Computed values

| Formula | Space group | Case | Functional | V/N [A^3/atom] | lab value |
|---|---|---|---|---|---|
| WReS$_{3}$Te | P3m1 | - | PBE+D3(BJ) | 19.0 | - |
| Gd$_{3}$Mg$_{5}$Tl$_{4}$ | P2/m | - | LDA | 23.5 | - |
| Ti2HfCN2 | I4/mmm | - | optB86b-vdW | 10.5 | - |
| CrB-type YCo | Cmcm | - | r²SCAN | 20.9 | - |
| Cs$_{7}$Ag$_{2}$Cl$_{10}$ | I-4m2 | - | r²SCAN+rVV10 | 31.8 | - |
| alpha-Zr | - | - | PBE | 23.4 | volume 23.28 Å³/atom (diffraction) |
| ordered PtSe$_{0.25}$S$_{0.75}$ | P-4m2 | - | r²SCAN | 19.4 | - |
| Ba$_{2}$AsCl | R-3m | - | PET-OMAD-S (machine-learned potential) | 35.4 | - |
| ScPd$_{2}$Be$_{2}$Al | Cmmm | - | r²SCAN | 14.2 | - |
| LaMgIr | P-62m | - | r²SCAN | 22.5 | - |
| cubic BaCl$_{2}$ | - | - | LDA | 30.1 | volume 32.95 Å³/atom (diffraction) |
| CsAl$_{2}$OF$_{5}$ | I4$_{1}$md | - | HSE06 | 13.1 | - |
| ordered Ta$_{0.5}$Nb$_{0.5}$O$_{2}$ | P2$_{1}$/c | under uniaxial strain of -1.5% in the [100] direction | r²SCAN | 11.7 | - |
| RbCaAlF$_{6}$ | F-43m | - | r²SCAN0 | 14.9 | - |
| lonsdaleite (C) | P63/mmc | - | GFN1-xTB (tight binding) | 5.6 | volume 5.56 Å³/atom (diffraction) |
| KTlAg$_{2}$S$_{2}$ | Pm | - | r²SCAN+rVV10 | 25.4 | - |
| YZnGe | P63/mmc | - | r²SCAN | 20.1 | - |
| Zn$_{8}$I$_{2}$O$_{15}$ | P-31m | - | r²SCAN | 10.6 | - |
| V$_{5}$MoSi$_{2}$ | P4$_{2}$/mcm | - | PBE | 13.3 | - |
| LuPt2In | Fm-3m | - | r²SCAN | 18.6 | - |
| ordered Mo$_{0.5}$W$_{0.5}$Al$_{3}$ | P4/mmm | - | PBEsol | 14.9 | - |
| Rb$_{2}$PoF$_{6}$ | I4/m | - | PBE0 | 28.3 | - |
| A-type Sc$_{2}$O$_{3}$ | - | - | rigid-ion Morse (force field) | 11.7 | Sc2O3 (Ia-3): volume 11.96 Å³/atom (diffraction) |
| MgCu2-type YNi$_{2}$ | - | - | PET-OMAD-S (machine-learned potential) | 14.7 | volume 15.04 Å³/atom (diffraction) |